DFT results

LDA gives a Pt substitutional on Rh in RhTaO4 [P2/c, No. 13] (1-in-4 replacement) a calculated widest gap near the Fermi level of 0.378 eV and a calculated gap between filled and empty levels of 0.000 eV. HSE06 predicts that a N substitutional on O (site 3 of 4) in CuInW2O8 [P2, No. 3] (1-in-16 replacement) has a calculated widest gap near the Fermi level of 0.750 eV, a calculated gap between filled and empty levels of 0.466 eV, a net spin moment of the cell of 1 μB and a largest spin moment on one atom of 0.744 μB. HSEsol gives a neutral missing S atom (site 4 of 5) in a sheet of Mo3S5Te (27-site supercell) a calculated widest gap near the Fermi level of 1.723 eV and a calculated gap between filled and empty levels of 1.723 eV. DD-r2SCANH predicts that a Se substitutional on Te (next to 4 Cd) in BeCd4Te5 [I-4, No. 82] (1-in-20 replacement) has a calculated widest gap near the Fermi level of 2.244 eV and a calculated gap between filled and empty levels of 2.244 eV. r2SCAN0+SOC predicts that a Te substitutional on Cr in C40 chromium disilicide (8.33% Te doping) has a calculated widest gap near the Fermi level of 1.250 eV and a calculated gap between filled and empty levels of 1.250 eV. Experiment gives undoped CrSi2 (P6222) a band gap of 0.36 eV (single crystal, indirect, optical). HISS predicts that a Ga substitutional on Ca in scheelite-type calcium molybdate (1-in-4 replacement) has a calculated widest gap near the Fermi level of 3.238 eV, a calculated gap between filled and empty levels of 1.369 eV and a net spin moment of the cell of 1 μB. As measured, undoped CaMoO4 (tetragonal scheelite, I41/a) has a band gap of 4.5 eV (single crystal, optical absorption). HSE06 gives MgVO3 [Cmcm, No. 63] (remark: doubtful) a calculated widest gap near the Fermi level of 4.025 eV. MS-PBEl predicts that Br substituting for F in RhF3 [Fd-3m] (1 in 24) has a calculated widest gap near the Fermi level of 1.393 eV and a calculated gap between filled and empty levels of 1.393 eV. DD-RSH-CAM predicts that Rb2NaCuF6 [Fm-3m] (remark: doubtful) has a calculated widest gap near the Fermi level of 8.886 eV. rMS-RPBEl predicts that LiYB4H16 [P-42m] has a calculated widest gap near the Fermi level of 6.157 eV and a calculated gap between filled and empty levels of 6.157 eV. HSEsol predicts that a Ca substitutional on Hg in stannite Cu2HgGeS4 [I-42m, No. 121] (1-in-4 replacement) has a calculated widest gap near the Fermi level of 1.107 eV and a calculated gap between filled and empty levels of 1.107 eV. Measurements on undoped Cu2HgGeS4 (high-temperature orthorhombic, Pmn21) find a band gap of 1.6 eV. PBEsol+D3(BJ) gives a neutral Cl self-interstitial in K2TlSbCl6 [R3, No. 146] (30-site supercell) a calculated widest gap near the Fermi level of 2.433 eV and a calculated gap between filled and empty levels of 0.000 eV. r2SCAN gives ordered Na2AgP0.5Sb0.5 [Amm2, No. 38] a calculated widest gap near the Fermi level of 0.929 eV and a calculated gap between filled and empty levels of 0.929 eV. HSE12s predicts that In6P4AsSb [C2, No. 5] has a calculated widest gap near the Fermi level of 0.898 eV and a calculated gap between filled and empty levels of 0.898 eV. DD-r2SCANH gives a Bi substitutional on Si in Ba3SiO5 (tribarium silicate) [P-43m, No. 215] (1-in-4 replacement) (remark: doubtful) a calculated widest gap near the Fermi level of 3.125 eV. HSE06 gives Dy substituting for Y in YVO4 [I41/amd] (1 in 6) (remark: doubtful) a calculated widest gap near the Fermi level of 4.306 eV. As measured, undoped YVO4 (I41/amd) has a band gap of 3.7 eV (host lattice of activated phosphor).